At the r²SCAN+rVV10 level, C5H12AlN (P21/c) shows an average QTAIM atomic volume of N of 12.5 Å³, an average QTAIM atomic volume of H of 8.4 Å³, an average QTAIM atomic volume of Al of 5.5 Å³ and an average QTAIM atomic volume of C of 8.0 Å³.

At the r2SCAN meta-GGA level, Ta6C5 (C2/m) shows an unscreened free-carrier plasma energy ħω_p of 3.90 eV, a minimum Drude plasma frequency over polarization directions of 3.45 eV, a lowest-energy plasmon of 23.59 eV, a −ε′/ε″ (633 nm) of 0.07, a solar-weighted absorptance of an optically thick sample of 39 % and a visible light transmission (VLT) through a 10 nm film of 18 %.

According to HISS, GaAlN2 (P3m1) has a band gap calculated with HISS of 5.11 eV and an offset of the lowest direct gap above the band gap calculated with HISS of 0.00 eV.

According to HSE06 hybrid DFT, trigonal NaSrRhF₆ (P312) (ε_biax = +2.4% in the (0001) plane, all other strains zero) has a calculated band-gap energy of 4.61 eV.

According to r2SCAN meta-GGA, orthorhombic Sr₃Ca₄Sn₃N₂ (Cmmm) has a density of states at the Fermi energy of 0.16 per eV per atom.

According to r2SCAN meta-GGA, orthorhombic Ba₂PdAu₃ (Pmm2) has a bare plasma frequency ω_pl of 3.47 eV, an rms electron group velocity at E_F of 6.29 ×10⁵ m/s, a bulk resistivity × electron mean free path of 27.1 ×10⁻¹⁶ Ω m², a lowest free-carrier plasma energy of 2.88 eV, a maximum plasma frequency of 4.10 eV and a ρλ along the most favorable axis of 18.9 ×10⁻¹⁶ Ω m².

According to HSE06+D3, orthorhombic yttrium(III) fluoride has a calculated band-gap energy of 10.33 eV.

According to HSE06 hybrid DFT, Y3C2 (R-3m) has a calculated band-gap energy of 0.00 eV.

According to r²SCAN+rVV10, amorphous (La₀.₅₈Al₀.₄₂)₂O₃ (remark: a learned potential made the glass) has a mean Born effective charge (BEC) on aluminum atoms of 2.63 e, a mean Born effective charge (BEC) on lanthanum atoms of 4.00 e and a mean Born effective charge (BEC) on oxygen atoms of -2.28 e.

According to r²SCAN+rVV10, rhombohedral RbTl₂PuI₆ (R3) has a separation of the two highest valence bands in the VBM spin channel of 0.06 eV and an absolute energy difference between the majority- and minority-spin VBMs of 0.45 eV.

According to r2SCAN meta-GGA, LiSr2ScB4O10 (P21/c) has an E_above_hull of 0.0 meV per atom, an E_coh of 6.47 eV atom⁻¹ and a density ρ of 3.57 g/cm3.

According to r²SCAN+rVV10, a (100)-oriented tetragonal TaCo₄Ga₃ surface (I4/mmm) (10.2 Å thin film) has an E_vac − E_F of 4.74 eV.

According to r²SCAN+U, CrSnTaO6 (P-31c) has a main component V_zz of the EFG tensor at Cr of 0.40 ×10²¹ V/m², an EFG asymmetry (Cr) of 0.03, a magnitude of e²qQ/h at the Cr site of 1.46 MHz, a highest zero-field quadrupole resonance frequency of the Cr nuclei of 0.729 MHz, a main component V_zz of the EFG tensor at Sn of 4.80 ×10²¹ V/m² and an EFG asymmetry (Sn) of 0.00.

At the r²SCAN0 level, cubic Sr₂AuBi (Fm3̄m) shows a calculated band-gap energy of 1.38 eV.

At the HSE06 hybrid DFT level, Hf vacancy in HfSiO4 (I41/amd) (remark: the host may rearrange around v_Hf(+2)) shows a M_tot (q = +2) of 2 Bohr magnetons.

At the r2SCAN meta-GGA level, LiZr2Co4Pd2In3 (Immm) shows a largest atom-resolved magnetic moment of 1.58 Bohr magnetons, a magnetisation μ_0M of 0.00 T, a spin polarization ratio at the Fermi energy (absolute value) of 0.00 % and an energy of the lowest non-ferromagnetic order relative to the ferromagnetic state of -63 meV per magnetic atom.

At the r²SCAN+rVV10 level, hexagonal MoS₂(0001) with a tetragonal WSi₂(101) overlayer shows a shortest interatomic distance across the interface of 2.78 Å and a dipole-induced potential shift at the interface of -0.0123 eV.

According to HSEsol, rhombohedral SnSi₈C (R3m) (uniaxial strain ∥ [112̄0]: -1.6%) has a volume per atom of 18.9 Å³/atom.

At the r²SCAN+rVV10 level, Ba2Cu2ThS5 (C2/m) shows a volume per atom of 23.6 Å³/atom. Experimentally, Ba2Cu2ThS5 (C2/m) has a volume of 23.49 Å³/atom (100 K, diffraction).

At the r2SCAN meta-GGA level, monoclinic MgPt₂ (C2/m) shows a second-order elastic constant C44 of 100 GPa, a second-order elastic constant C55 of 63.7 GPa, a second-order elastic constant C66 of 91.0 GPa, a second-order elastic constant C15 of 25.4 GPa, a second-order elastic constant C25 of 6.4 GPa and a second-order elastic constant C35 of -23.8 GPa.

At the HSE06 hybrid DFT level, orthorhombic Y₂ZrScP₂ (Immm) (under biaxial strain of +1.6% in the (001) plane) shows a frequency of the lowest Γ-point optical mode (negative values denote imaginary frequencies) of 126.1 1/cm.

According to r²SCAN+rVV10 shifted to the HSE06 gap, triclinic C₁₆H₁₄N₆O (P1̄) has a n (λ = 589 nm, E at 45° to a) of 1.73, a n (λ = 589 nm, E along another direction 45° from a) of 1.76 and a n(589 nm) at 34° from the b axis of 1.85.

At the r²SCAN+rVV10 level, triclinic C₁₂H₁₃NO₆ (P1̄) shows a DOS effective mass m_d* of the conduction band of 7.6 m_0, an effective conduction band density of states (300 K) of 5.3e+20 per cm³, an E_CB2 − E_CB1 of 0.00 eV, an effective hole mass of 10 m_0, a valence-band density-of-states effective mass of 6.9 m_0 and a 300 K effective density of valence-band states N_V of 4.5e+20 per cm³.

At the r²SCAN+rVV10 level, trigonal Ba₂LaN₂Br (P3̄m1) shows a magnetic moment of 0.00 μ_B/atom.

According to r²SCAN+rVV10, trigonal AuSn₃Se₂ (P3̄m1) has a density ρ of 7.97 g/cm3, an energy relative to competing phases of 71 meV per atom, an E_coh of 3.56 eV atom⁻¹ and a D(E_F) of 0.28 per eV per atom.

According to PET-OMat-S+D3(BJ) (machine-learned potential), Li2Ta2SeTe3 (P3m1) (at 4 GPa) has a volume per atom of 19.3 Å³/atom.

At the HSE06 hybrid DFT level, monoclinic SnSi₃ (Cm) (ε_biax = +3% in the (001) plane, all other strains zero) shows a calculated band-gap energy of 0.89 eV.

At the DFT (PBEsol) level, rhombohedral lithium indate (R3̄m) shows a calculated minimum direct energy gap of 1.894 eV.

At the Boltzmann equation in r²SCAN level, tetragonal Zn₃BeS₄ (I4̄2m) (temperature: 300) shows an average lattice thermal conductivity at 300 K (r2SCAN) of 18.89 W m-1 K-1, a lowest principal lattice thermal conductivity at 300 K from the phonon Boltzmann equation with r2SCAN force constants of 18.49 W m-1 K-1, a κ_L anisotropy (max/min) at 300 K from the r²SCAN phonon BTE of 1.06, a mean phonon Γ/ω at 300 K (r2SCAN BTE) of 0.74 % and a relative coherence contribution to the lattice thermal conductivity at 300 K (BTE, r2SCAN) of 0.55 %.

At the r2SCAN meta-GGA level, tetragonal La₅Cu₂Bi (I4/mcm) shows a magnitude of e²qQ/h at the Bi site of 214 MHz and a highest zero-field quadrupole resonance frequency of the Bi nuclei of 35.7 MHz.

According to HSE06 with spin–orbit coupling, holes in cubic Cd₃ZnO₄ (P4̄3m) has a max. power factor/τ (T = 300 K) of 21 ×10¹⁰ W/(m K² s), a max. power factor/τ (T = 600 K) of 54 ×10¹⁰ W/(m K² s) and a max. power factor/τ (T = 900 K) of 81 ×10¹⁰ W/(m K² s).

According to r2SCAN meta-GGA, tetragonal CoPd₁₂Cu₃ (P4/mmm) has a calculated band-gap energy of 0.00 eV.